Computed values

CH3N3O2Se in P-1 | r2SCAN+D3(BJ) | cell volume per atom: 11.6 Å³/atom
tetragonal KTeOF3 in No. 86 | r²SCAN | bulk modulus K: 25 GPa
α-BiB3O6 in No. 5 | LDA | bulk modulus K: 48 GPa [measured: bulk modulus = 38 GPa (high-pressure powder XRD)]
SmRhZn in Pnma, (001) surface, ending in Zn over Rh | r²SCAN | surface energy: 1.37 J/m²
CaNiIn6 in P4/mmm | r²SCAN | unscreened Drude plasma energy: 5.08 eV | lowest principal unscreened plasma frequency: 4.87 eV | lowest plasmon frequency: 11.84 eV | Q_LSP (−ε′/ε″) at 633 nm: 0.06 | solar absorptivity of the opaque material: 34 % | daylight transmittance of a 10 nm film: 14 %
Ga2SSe2 in I41md, neutral S-on-Se antisite, 50-atom cell | DD-RSH-CAM | calculated max. energy gap near E_F: 3.451 eV | calculated energy separation between the highest filled and lowest empty states: 3.451 eV
monoclinic ZnSbO2Cl in No. 14, NSP calculation | r2SCAN+rVV10 | ΔH_f: -1.44 eV/atom
orthorhombic Ca2Al2Sn2O9 in No. 60 | r²SCAN | electron effective mass m_n* (density of states): 0.40 m_0 | conduction band effective density of states N_c at 300 K: 6.4e+18 cm⁻³ | E_CB2 − E_CB1: 0.58 eV | hole mass: 5.9 m_0 | DOS effective mass m*_DOS (holes): 7.3 m_0 | effective valence band density of states (300 K): 4.9e+20 cm⁻³
monoclinic K2BaUSe4 in No. 10 | r2SCAN+rVV10 | K 3p electron count per atom (filled states): 6.0 | normalized first moment of the occupied K 3p projected density of states about the VBM: -14.03 eV | Ba 5p electron count per atom (filled states): 6.0 | normalized first moment of the occupied Ba 5p projected density of states about the VBM: -12.74 eV | U 6d electron count per atom (filled states): 2.3 | U 5f electron count per atom (filled states): 2.9
orthorhombic La2PdGa3 in No. 69 | r²SCAN | cell volume per atom: 23.5 Å³/atom
bilayer with MoSeTe on top of WTeS | r2SCAN+rVV10 | interlayer binding energy: 18.0 meV/Å² | d_int: 3.62 angstrom | interface dipole: -0.140 eV
orthorhombic Ba2CdS3 in No. 62 | r2SCAN+rVV10 shifted to the HSE06 gap | threshold energy for direct absorption of 1 per micrometer: 3.35 eV | calculated E_onset − E_g: 0.19 eV | threshold energy for direct absorption of 10 per micrometer: 3.95 eV | direct absorption coefficient at 589 nm: 0.00 per μm | ideal PCE at 0.5 μm absorber thickness (direct transitions only): 1.9 %
triclinic KHg2RhCl8 in No. 2 | r2SCAN+rVV10 | convex hull distance ΔE_hull: 28 meV atom⁻¹ | cohesive energy: 2.66 eV/atom | density: 4.52 g/cm³ | ΔH_f (incl. SOC): -1.099 eV/atom
monoclinic Cd2Zn4STeSe4 in No. 8 | GW (G0W0 from r2SCAN) | calculated band gap E_g: 1.79 eV
monoclinic NaSb in No. 14, holes | r2SCAN with spin–orbit coupling (remark: The undoped crystal's own electrons and holes change the coefficient by 10 μV/K or more up to 10¹⁸ per cm³ at 600 K and up to 10¹⁹ at 900 K, and the second set's often at heavier doping and lower temperature too. Those values, of which some even have their sign reversed, hang on the gap, and on giving electrons and holes the same relaxation time. r2SCAN usually makes a gap too narrow. HSE06 gives these bands a gap of 0.89 eV) | thermopower at 300 K for a doping level of 1e+18 cm⁻³: 566 uV/K | thermopower at 300 K for a doping level of 1e+19 cm⁻³: 369 uV/K | thermopower at 300 K for a doping level of 1e+20 cm⁻³: 189 uV/K | thermopower at 300 K for a doping level of 1e+21 cm⁻³: 66 uV/K
CoNiZn2 in P4/mmm | HSE | lowest zone-center optical phonon frequency (negative if imaginary): 106.5 1/cm
substitutional Sb on the Si site at the C54-TiSi2(311)/Si(111) interface, 1.3 × 10¹⁴ atoms per square centimeter | HSE (remark: the contact is strongly strained; the reference site may not be converged; an idealized interface; the same calculation in r2SCAN failed its lab check) | energy of segregation from the silicon interior to the interface: -0.92 eV | interface segregation energy relative to bulk C54-TiSi2: -0.47 eV | impurity energy in bulk C54 TiSi2 referenced to bulk Si: -0.45 eV
triclinic C14H26Cu2N4O10 in No. 2 | r2SCAN+rVV10 | elastic constant C24: 5.4 GPa | elastic constant C25: -0.7 GPa | elastic constant C26: 2.6 GPa | elastic constant C34: 16.3 GPa | elastic constant C35: 7.3 GPa | elastic constant C36: -5.8 GPa
triclinic RhSnF6 in No. 2 | r²SCAN | effective valence band density of states (300 K): 1.6e+20 cm⁻³ | separation of the two highest valence bands in the VBM spin channel: 0.43 eV | depth of the opposite-spin valence-band top below the VBM: 0.26 eV
rutile TiO2 in P42/mnm, Ga on Ti's site next to Ga on Ti's site | HSE (remark: sensitive to the host's soft mode; Ga_Ti–Ga_Ti can rearrange into a lower defect) | binding energy E_b (Ga_Ti⁰ + Ga_Ti⁰ -> (Ga_Ti–Ga_Ti)⁰, > 0 is attractive): 0.29 eV | binding energy E_b (Ga_Ti⁻ + Ga_Ti⁻ -> (Ga_Ti–Ga_Ti)²⁻, > 0 is attractive): 0.14 eV
cubic LiHfPdAl in No. 216 | GGA-PBEsol | lowest zone-center optical phonon frequency (negative if imaginary): 168.7 1/cm | mean clamped-ion dielectric constant: 20.02 | n_avg (long-wavelength limit, mean over directions): 4.475 | optical birefringence (extraordinary minus ordinary): 0.000
orthorhombic Cu2ZnO4 in No. 57 | r²SCAN | magnitude of the Zn quadrupole coupling constant: 10.4 MHz | max. NQR freq. (Zn): 2.77 MHz
orthorhombic Cs2LiMnO4 in No. 36 | r2SCAN+U | magnetization M: 0.00 μB per atom
Cu3TaSe4 (110) on a LaGaO3 (100) substrate | r2SCAN+rVV10 with HSE06 band edges | valence band lineup (Cu3TaSe4 measured from LaGaO3): 1.95 eV | conduction band lineup (Cu3TaSe4 measured from LaGaO3): -1.16 eV
monoclinic CrPSe3S in No. 12 | r2SCAN+rVV10 | rms vibrational amplitude of Cr in the a direction at 298 K: 0.080 angstrom | rms displacement of Cr along the b axis at 298 K: 0.091 angstrom | √⟨u_c²⟩ of Cr at 298 K: 0.111 angstrom | rms vibrational amplitude of P in the a direction at 298 K: 0.080 angstrom | rms displacement of P along the b axis at 298 K: 0.099 angstrom | √⟨u_c²⟩ of P at 298 K: 0.109 angstrom
monoclinic Bi2Te3 in No. 11 | r²SCAN | lowest zone-center optical phonon frequency (negative if imaginary): 34.38 1/cm
tetragonal Zr4WZn3 in No. 123 | r²SCAN | σ_abs/V for a small spherical nanoparticle in water at λ = 400–700 nm: 12 μm²/μm³ | σ_abs/V for a small spherical nanoparticle in water at λ = 700–1350 nm: 5.5 μm²/μm³
monoclinic MgPa8S17 in No. 12 | r²SCAN | density of states at the Fermi level with spin-orbit coupling: 0.61 per eV per atom
monoclinic LiHSO4 in No. 14 | r2SCAN with spin–orbit coupling | valence-band spin-splitting energy: 0.00 meV | valence-band spin-splitting constant: 0.00 eV Å | spin splitting of the conduction band: 0.00 meV | SOC-induced spin-splitting parameter α (conduction band): 0.00 eV Å
cubic Sr3ZnO in No. 221 | r2SCAN+rVV10 | unscreened Drude plasma energy: 2.90 eV | lowest plasmon frequency: 7.56 eV | solar absorptivity of the opaque material: 55 % | daylight transmittance of a 10 nm film: 52 % | ⟨ε_2^inter⟩ (800–2500 nm): 13
NdGdH2Cl4 in P-6m2 | r2SCAN+rVV10 | electron effective mass m_n* (density of states): 28 m_0 | conduction band effective density of states N_c at 300 K: 3.6e+21 cm⁻³ | separation between the lowest conduction band and the next one of the same spin: 0.00 eV | hole mass: 3.8 m_0 | DOS effective mass m*_DOS (holes): 3.4 m_0 | effective valence band density of states (300 K): 1.5e+20 cm⁻³
ZnTa2O6 in P42/mnm, neutral O vacancy, site 4f at 0.31 0.31 0, O-rich | r²SCAN | E_f: 5.68 eV